Calculations on Y₃GdS₃ [Pm3̄m, #221] with DFT-r2SCAN yield an E_form of -1.90 eV per atom. With DFT-PBEsol, we obtain for Au₃AgMg₄Sb₄ [P4̄3m, #215] an E_form of -0.40 eV per atom. With DFT-r2SCAN, we obtain for FeNa₂ON [I2₁2₁2₁, #24] an E_form of -0.77 eV per atom. Calculations on Zr₂SiAs₃ [Pmc2₁, #26] with DFT-r2SCAN yield an E_form of -0.91 eV per atom. With DFT-r2SCAN, we obtain for VSbO₅ [C2/c, #15] an E_form of -1.98 eV per atom. With DFT-r2SCAN, we obtain for TcVLa₂O₆ [P2₁/c, #14] an E_form of -2.96 eV per atom. With DFT-r2SCAN, we obtain for PbBrCl [F-43m] an E_form of -1.20 eV per atom. Calculations on Mo₂WNb [Fm3̄m, #225] with DFT-PBE yield an E_form of -0.11 eV per atom. With DFT-r2SCAN, we obtain for Ca2HoSbO6 [Pc] an E_form of -2.95 eV per atom. Calculations on PdAcH₃ [Pm3̄m, #221] with DFT-r2SCAN yield an E_form of -0.52 eV per atom. With DFT-r2SCAN, we obtain for TlZnVO4 [P63] an E_form of -2.00 eV per atom. Calculations on Ga₂MgAs₂S₄ [P3̄m1, #164] with r2SCAN+rVV10 yield an E_form of -0.83 eV per atom. With DFT-PBEsol, we obtain for TaVO₄ [I4̄m2, #119] an E_form of -2.64 eV per atom. With r2SCAN+D4, we obtain for tetragonal germanium disulphide [I4̄2d, #122] an E_form of -0.40 eV per atom. Experimentally, GeS2 (P21/c) has a formation enthalpy of -125 kJ/mol, or -0.431 eV per atom (at 298 K, by fluorine bomb calorimetry). Calculations on Os₄Re₃Nb₆Ta₅ [Cmmm, #65] with DFT-r2SCAN yield an E_form of -0.35 eV per atom. With r2SCAN+U, we obtain for CuCrO₂ (copper(I) chromite) [I4₁/amd, #141] an E_form of -1.50 eV per atom. In experiments on CuCrO2 (delafossite 3R, R-3m), the formation enthalpy is -670.8 kJ/mol (powder, 298 K, third-law analysis of literature emf data with measured heat capacity).